First-principles data

Ca₂Pd₃Au (R-3m)
functional: DFT-r2SCAN
400–700 nm absorption cross section per volume of a sphere in water in the small-particle limit: 22 μm²/μm³
700–1350 nm absorption cross section per volume of a sphere in water in the small-particle limit: 5.1 μm²/μm³

Li₃TbDy₂S₆ (C2/m)
functional: DFT-r2SCAN
electron effective mass mn* (density of states): 1.2 m0
Nc at 300 K: 3.2e+19 cm^-3
energy separation to the next conduction band: 0.63 eV
hole effective mass: 0.96 m0
hole DOS effective mass: 2.7 m0
VB effective density of states at 300 K: 1.1e+20 cm^-3

Be3TeSe2 (Cc)
functional: DD-RSH-CAM with spin-orbit coupling
computed electronic band gap: 3.18 eV

Ti₆RuAs₂ (P-62m)
functional: DFT-r2SCAN
shortest Ti–Ru bond length: 2.48 Å
shortest Ti–As bond length: 2.65 Å

Rb₂SeO₂F₄ (I4/mmm)
functional: DFT-r2SCAN
lowest zone-center optical phonon frequency (negative if imaginary): 64.56 1/cm
direction-averaged optical dielectric constant: 2.155
directionally averaged long-wavelength refractive index: 1.468
extraordinary minus ordinary refractive index: 0.023

Ba3CaLa2Cu6O13 (Cm)
functional: r2SCAN+U
E above hull: 19 meV atom⁻¹
theoretical density: 6.10 g/cm3

TeSe₂ (P2₁)
functional: r2SCAN + spin-orbit coupling
remark: The undoped crystal's own electrons and holes change the coefficient by 10 μV/K or more up to 10¹⁸ per cm³ at 900 K, and the second set's often at heavier doping and lower temperature too. Those values hang on the gap, and on giving electrons and holes the same relaxation time. r2SCAN usually makes a gap too narrow. HSE06 gives these bands a gap of 1.25 eV
Seebeck coefficient S of the undoped material in its most conductive direction at 600 K: 299 μV K⁻¹
Seebeck coefficient S of the undoped material in its most conductive direction at 900 K: 220 μV K⁻¹
Seebeck coefficient α without doping (second most conductive axis, T = 900 K): 51 μV K⁻¹
thermopower S at 600 K (undoped, direction of third-highest electrical conductivity): 267 μV K⁻¹
thermopower S at 900 K (undoped, direction of third-highest electrical conductivity): 195 μV K⁻¹

Fr₂BrCl₇ (I4/mmm)
functional: r2SCAN+rVV10
atomic volume: 32.2 Å³ per atom

CaMgAuIn (Amm2)
functional: DFT-r2SCAN
bulk modulus B0: 56 GPa

Fe₂Ir₅Ni₂Si (P4/mmm)
functional: PBEsol+DMFT
computed electronic band gap: 0.00 eV

Sc2Ir5AlSi2 (P4/mbm)
functional: DFT-r2SCAN
shortest Ir–Si bond length: 2.38 Å
shortest Sc–Si bond length: 2.66 Å
shortest Ir–Al bond length: 2.67 Å

K₂Y₂HfTe₆ (C2/m)
functional: r2SCAN+rVV10
EFG tensor eigenvalue Vzz for K: -0.90 ×10²¹ V/m²
asymmetry parameter of the electric field gradient at K: 0.21
absolute value of eQV_zz/h at the potassium nucleus: 1.32 MHz
maximum potassium nuclear quadrupole resonance (NQR) frequency: 0.663 MHz
EFG tensor eigenvalue Vzz for Y: -0.63 ×10²¹ V/m²
asymmetry parameter of the electric field gradient at Y: 0.66

K₅AgI₆ (C2/m)
functional: r2SCAN+rVV10
heat of formation: -1.42 eV atom⁻¹

Sr₃(BO₃)P (P6₃/mmc)
functional: DFT-r2SCAN
atomic volume: 19.1 Å³ per atom
experiment: volume = 19.02 Å³/atom (diffraction)

Pt₉In₂Bi (P4/mmm), (001) facet
functional: DFT-r2SCAN
WF: 4.01 eV

Ca₆Mg₂In (P-3m1)
functional: DFT-r2SCAN
unscreened plasma frequency: 3.14 eV
RMS Fermi velocity: 3.59 ×10⁵ m/s
resistivity–mean free path product (ρλ): 20.3 ×10⁻¹⁶ Ω m²
lowest free-carrier plasma energy: 2.98 eV
largest principal plasma frequency: 3.44 eV
ρ × λ (best axis): 19.1 ×10⁻¹⁶ Ω m²

AgSi₂AsP₂ (Cc)
functional: PET-OMat-S (machine-learned potential)
atomic volume: 20.8 Å³ per atom

SrPdSi₃ (I4mm), (100) facet, film 6.4 angstroms in thickness
functional: DFT-r2SCAN
mean nearest-neighbour distance: 2.588 Å
z_max − z_min of the slab's atomic positions: 4.482 Å
smallest interatomic separation: 2.369 Å

Zr₃NiPt₂Ga₂Al (Amm2)
functional: DFT-r2SCAN
second-order elastic constant C11: 222 GPa
second-order elastic constant C12: 129 GPa
second-order elastic constant C13: 132 GPa
second-order elastic constant C22: 267 GPa
second-order elastic constant C23: 95.7 GPa
second-order elastic constant C33: 264 GPa

Ba2MgSi2O7 (P-421m), Li on Mg's site
functional: r2SCAN with HSE06 band edges
remark: further charges may be stable
(0/-) thermodynamic transition level above the valence band edge: 1.81 eV
(0/-) thermodynamic transition level below the conduction band edge: 4.46 eV

kagome Fe3Sn2 (R-3m)
functional: BEEF-vdW
site-resolved spin magnetic moment of Fe: 2.31 μ_B
experiment: ordered moment = 2.02 μB (rhombohedral, for Fe, 4.2 K)

trigonal LiNbO₃, La on the Li site, under the most favorable growth conditions for the defect
functional: r2SCAN with HSE06 band edges
remark: further charges may be stable
ΔEf(q = +3) with the Fermi energy at the VBM: -6.56 eV
ΔEf(q = +2) with the Fermi energy at the VBM: -5.82 eV

WRu₂Pt (P4/mmm)
functional: DFT-r2SCAN
mean imaginary part of the interband dielectric function from 800 to 2500 nm: 56

Rb₂NaHoF₆ (I4/m), electrons
functional: r2SCAN + spin-orbit coupling
Seebeck coefficient (1e+18 cm⁻³ doping, 900 K): -548 μV K⁻¹
Seebeck coefficient (1e+19 cm⁻³ doping, 900 K): -351 μV K⁻¹
Seebeck coefficient (1e+20 cm⁻³ doping, 900 K): -167 μV K⁻¹